Computed values

Within B3PW91, orthorhombic perovskite barium titanate (shear strain of +3.38% between the [100] and [001] directions) is found to have a calculated band gap of 4.2 eV. In the lab, unstrained BaTiO3 (tetragonal, P4mm) shows a band gap of 3.2 eV.
Interstitial N (N_{i}) in Zr3O3N2 (Cmcm, #63) was studied in r²SCAN with HSE06 band edges (remark: further charges may be stable), where its (+3/+1) CTL above the VBM equals 1.37 eV, its (+3/+1) CTL below the CBM equals 2.70 eV, its (+1/0) CTL above the VBM equals 1.59 eV, its (+1/0) CTL below the CBM equals 2.49 eV, its (0/-1) CTL above the VBM equals 1.98 eV and its (0/-1) CTL below the CBM equals 2.10 eV.
Within r2SCAN meta-GGA, ScZr2N3 (Immm, #71) is found to have an unscreened plasma energy of the conduction electrons of 6.94 eV, a minimum unscreened plasma energy over polarizations of 5.98 eV, a position of the lowest plasmon resonance of 2.71 eV, a transparency window width above the plasmon energy of 0.54 eV, a Q_LSP (−ε′/ε″) at 633 nm of 5.8 and a solar-weighted absorptance of an optically thick sample of 22 %.
amorphous Hf59Al18Zr18Ti5 oxide was studied in r²SCAN+rVV10 (remark: a learned potential made the glass), where its clamped-ion relative permittivity equals 4.30 and its relative permittivity εr (static) equals 19.8.
the ZrGa2/zinc telluride (110) interface was studied in r²SCAN with HSE06 band edges (remark: this method failed its lab check), where its Ec − EF at the interface equals 1.00 eV and its EF − Ev at the interface equals 0.96 eV.
Within a dielectric-dependent hybrid + spin-orbit coupling, the Ca0.5Sr0.5HfO3–lead titanate heterointerface (substrate: PrScO3(001)) is found to have a valence band offset ΔEv (positive if lower in PbTiO3) of -1.568 eV, a calculated band gap of Ca0.5Sr0.5HfO3 of 6.491 eV and a calculated band gap of PbTiO3 of 2.304 eV.
Within r²SCAN+rVV10 with HSE06 band edges, a Cr atom occupying a Mg lattice site (CrMg) in CaAl2Si2-type BaMg2As2 is found to have a zero-phonon line energy E_ZPL for capture of a hole by the defect with charge -1 of 1.04 eV, a reorganization energy for hole capture by the q = -1 defect of 0.27 eV, an average phonon energy for hole capture in charge state -1 of 22 meV, a S (Huang–Rhys, lower bound) for h⁺ capture at q = -1 of 12.2, a classical barrier height Eb for nonradiative h⁺ capture at q = -1 of 0.57 eV and a luminescence band maximum for radiative capture of a hole by the defect with charge -1 of 0.78 eV.
Within r2SCAN meta-GGA, Mg3RhAl3Si2 (P-62m, #189) is found to have a reflection dip wavelength λ_dip of 470 nm and a reflectance R(λ_dip) of 49 %.
Within DD-RSH-CAM, an Au atom occupying a Zr lattice site (AuZr) in monoclinic zirconia is found to have a (+1/-1) CTL above the VBM of 1.75 eV, a (+1/-1) CTL below the CBM of 4.52 eV, a (-1/-2) CTL above the VBM of 3.63 eV, a (-1/-2) CTL below the CBM of 2.64 eV, a (-2/-3) CTL above the VBM of 4.23 eV and a (-2/-3) CTL below the CBM of 2.04 eV.
LaFeGe3 (I4mm) was studied in r²SCAN+rVV10, where its volume equals 19 Å3/atom. When it is measured, the volume is 19.01 Å³/atom (295 K, diffraction).
cubic LaRh2 (111) on a trigonal Ge2As2Te5 (0001) substrate was studied in r²SCAN+rVV10, where its closest atomic contact across the interface equals 2.47 Å and its dipole-induced potential shift at the interface equals -1.24 eV.
Within r2SCAN meta-GGA, the ScSeS (100) surface (P-1, #2) (thickness t = 3.7 Å) is found to have a surface energy σ of 0.6 J m-2.